Computed values

- SrSn2Te3 (Pmc21), Ge substituting for Sn (6-fold site), 1 in 8: PET-OMat-S (machine-learned potential) ΔE<sub>sub</sub> 0.43 eV
- CoNi<sub>2</sub>Te<sub>2</sub> (Ibam, #72): r²SCAN+rVV10 (remark: doubtful: it includes the strain energy of another functional's geometry) ΔH<sub>f</sub> -0.04 eV atom⁻¹
- chalcopyrite zinc germanium phosphide (I-42d, #122): HSE06 calculated minimum direct band gap 2.06 eV, ρ 4.13 g/cm³, E<sub>hull</sub> (compound itself excluded from the hull) -36 meV per atom; vs observed: smallest direct gap 2.37 eV (chalcopyrite, 300 K, A transition, pseudodirect material), density 4.04 g/cm³ (chalcopyrite, 298 K)
- TlF3 (Im-3): HSE06 calculated minimum direct band gap 3.31 eV, calculated electronic band gap E<sub>g</sub> with SOC included 3.25 eV, calculated spin-orbit-corrected direct band-gap energy 3.27 eV
- Ca<sub>6</sub>CoN<sub>5</sub> (P6<sub>3</sub>/mcm, #193): r2SCAN energy above the convex hull 0.0 meV per atom, E<sub>coh</sub> per atom 4.34 eV atom⁻¹, ρ 3.02 g/cm³
- SmVSb<sub>3</sub> (Pbcm, #57), u: 4.9, double counting: fixed, bands: r2scan, kelvin: 600: r²SCAN+DMFT at 600 K with U = 4.9 eV and a fixed double counting, paramagnetic (remark: 4f levels left out; 4f moments left out) DMFT bandgap E<sub>g</sub> in the PM phase 0.0 eV, largest long-lived local moment along one axis in paramagnetic DMFT 0.71 Bohr magnetons, maximum DMFT instantaneous local moment √⟨m_z²⟩ 2.04 Bohr magnetons
- Mo<sub>3</sub>Zn<sub>2</sub>N (P4<sub>1</sub>32, #213): r2SCAN max. phonon frequency 597 1/cm, average phonon frequency 234 1/cm, Debye temperature from the first moment of the phonon density of states 448 K, largest frequency gap in the phonon band structure 235 1/cm, zero-point vibrational energy 43.4 meV per atom, gravimetric heat capacity at constant volume (298 K) 0.304 kJ/(kg K)
- KPH (P1), -1.5% uniaxial strain along [100]: CAM-B3LYP calculated smallest valence-to-conduction band gap at the same k-point 5.524 eV
- Y<sub>6</sub>SbP<sub>2</sub>S<sub>3</sub> (C2/m, #12): r2SCAN (ρλ)_max (worst transport axis) 32.1 ×10⁻¹⁶ Ω m²
- antiperovskite Ca3BiN (Pm-3m), Nd on Ca's site, in the growth that favours it most: r²SCAN with HSE06 band edges formation energy with the Fermi level at midgap -0.19 eV
- Nb<sub>14</sub>IrPt (Cmmm, #65): r2SCAN Fermi-level density of states 0.83 per eV per atom
- Y<sub>5</sub>P<sub>4</sub>Se (C2/m, #12): r2SCAN absorptive part of the interband relative permittivity at 3 eV 8.7, absorptive part of the interband relative permittivity at 5 eV 8.4
- GdYO<sub>2</sub> (P6<sub>3</sub>/mmc, #194): HSE06 calculated energy band gap 0.00 eV
- SrLaRh<sub>2</sub>O<sub>6</sub> (Imm2, #44): r2SCAN Fermi-level density of states 0.39 per eV per atom
- Fe<sub>2</sub>Co (I4/mmm, #139), at 8 GPa: MEAM (force field) lowest q = 0 optical phonon frequency ν<sub>opt</sub> (minus sign if imaginary) 272.5 1/cm
- Fe<sub>3</sub>Sn (P6<sub>3</sub>/mmc, #194), +1% uniaxial strain along [1-100]: HISS (remark: doubtful: the cells may be in different spin or electronic states, so their differences needn't come from the stated change) net magnetization 2.12 μB per atom; vs observed: Fe3Sn (P63/mmc): net moment 1.7 μB/atom (at 2 K, by SQUID magnetometry, on a single crystal)